Compound; Symmetry; System; Theory; Remark; Calculated band gap [eV]; experiment
monoclinic B5CdEuO10; P21/c, No. 14; -; hybrid DFT (HSE06); -; 2.79; -
O3-NaO2Sc; -; -; an optimally tuned hybrid; -; 6.88; -
alpha-tin(II) selenide; -; [100], [010] shear strain component = +2.4%; DFT-LDA; -; 0.40; unstrained SnSe (Pnma): band gap 0.9 eV (indirect)
cubic KNaRbSb; F-43m, No. 216; -; hybrid DFT (HSE06); -; 0.50; -
monoclinic mercurous sulphate; P2/c, No. 13; -; r2SCAN0; -; 4.16; -
ZnCdTe2; R3m; -; DFT-LDA; -; 0.78; -
LuRhH6; R-3m; -; hybrid DFT (HSE06); -; 1.72; -
CaCrCoC2; I-4m2; spins parallel; hybrid DFT (HSE06); -; 0.00; -
ScGeS; P4/nmm; -; rev-vdW-DF2; -; 0.00; -
SnGeS3; P21/c; on the r2SCAN+rVV10 structure; DD-RSH-CAM with spin-orbit coupling; -; 2.45; band gap 2.23 eV
trigonal Ag2Br6Rh; P-31m, No. 162; -; DFT (PBEsol); -; 0.00; -
Ba3Sc2Cr2As2O5; I4/mmm; -; DFT (r2SCAN); -; 0.00; -
tetragonal Ir8Rh; I4/mmm, No. 139; -; DFT (PBEsol); -; 0.00; -
MgHgTe2; P3m1; at 2 GPa; HSEsol; -; 1.05; -
orthorhombic O8Pb4RuTi; Cmmm, No. 65; -; r2SCAN-L; -; 0.00; -
Sr3InAlSn2; Imm2; -; DFT (r2SCAN); -; 0.00; -
rhombohedral InPTeZn; R3m, No. 160; -; hybrid DFT (HSE06); -; 1.29; -
monoclinic AgS2Tl; C2/m, No. 12; -; hybrid DFT (HSE06); doubtful: this method may have relaxed the cell to another structure than the given one; 0.68; AgS2Tl (phase not stated): band gap 1.1 eV
cubic Br3CsYb; Pm-3m, No. 221; -; DD-PBE0; 4f levels left out; 6.85; -
rhombohedral AsInTeZn; R3m, No. 160; -; B3LYP; -; 1.15; -
tetragonal BaCoP2V; I-4m2, No. 119; -; WC; -; 0.00; -
tetragonal Ru8Si; I4/mmm, No. 139; ε_[110] = +1.2%, uniaxial; DFT (PBEsol); -; 0.00; -
orthorhombic BMnZn; Cmmm, No. 65; -; DFT (r2SCAN); -; 0.00; -
monoclinic Cu2Ge3O8; C2/m, No. 12; -; hybrid DFT (HSE06); not the ground state; 3.54; -